CuInS2 (space group Pna21) was studied in DFT-r2SCAN, where its computed electronic band gap equals 0.4 eV. As measured, CuInS2 (I-42d) has a band gap of 1.5 eV (optical absorption and thermoreflectance).
Cs₃RbAs₄H₄ (space group P1) (at p = 1 GPa) was studied in DFT-HSE06 (remark: without LO-TO splitting), where its highest optical phonon frequency at Γ equals 2039 cm^-1.
Zr₂CoGe₂ (space group C2/m) was studied in DFT-r2SCAN, where its bulk modulus B equals 147 GPa.
Within r2SCAN+SOC, SrCdCl₄ (space group I4₁/a) is found to have an energy separation of the spin-split valence bands of 0.00 meV, a k-linear spin-splitting coefficient of the valence band of 0.00 eV Å, a conduction-band spin splitting Δc of 0.00 meV and a linear spin-splitting coefficient of the conduction band of 0.00 eV Å.
alpha-Cu(IO₃)₂ was studied in DFT-r2SCAN, where its B/G ratio equals 1.75, its longitudinal speed of sound equals 3.50 km s⁻¹, its transverse elastic wave velocity vt equals 1.99 km s⁻¹, its average sound speed v_avg equals 2.22 km s⁻¹, its θD equals 269 K and its minimum lattice thermal conductivity equals 0.69 W/(m·K).
Within r2SCAN+U, Zn₂Mo₃O₈ (space group P6₃mc) is found to have a maximum polar LO phonon wavenumber of 846 cm^-1.
Ba₄GeP₄ (space group P4̄3n) was studied in r2SCAN+rVV10, where its B/G ratio equals 1.93, its longitudinal speed of sound equals 4.14 km s⁻¹, its transverse elastic wave velocity vt equals 2.29 km s⁻¹, its average sound speed v_avg equals 2.56 km s⁻¹, its θD equals 242 K and its minimum lattice thermal conductivity equals 0.49 W/(m·K).
Within r2SCAN+rVV10, (O₂)RhF₆ (space group P1̄) is found to have a shear modulus of 8.6 GPa, an elastic modulus (E) of 21.8 GPa, a ν of 0.27, a density ρ of 3.45 g cm⁻³ and a bulk modulus −V(∂P/∂V) of 15.1 GPa.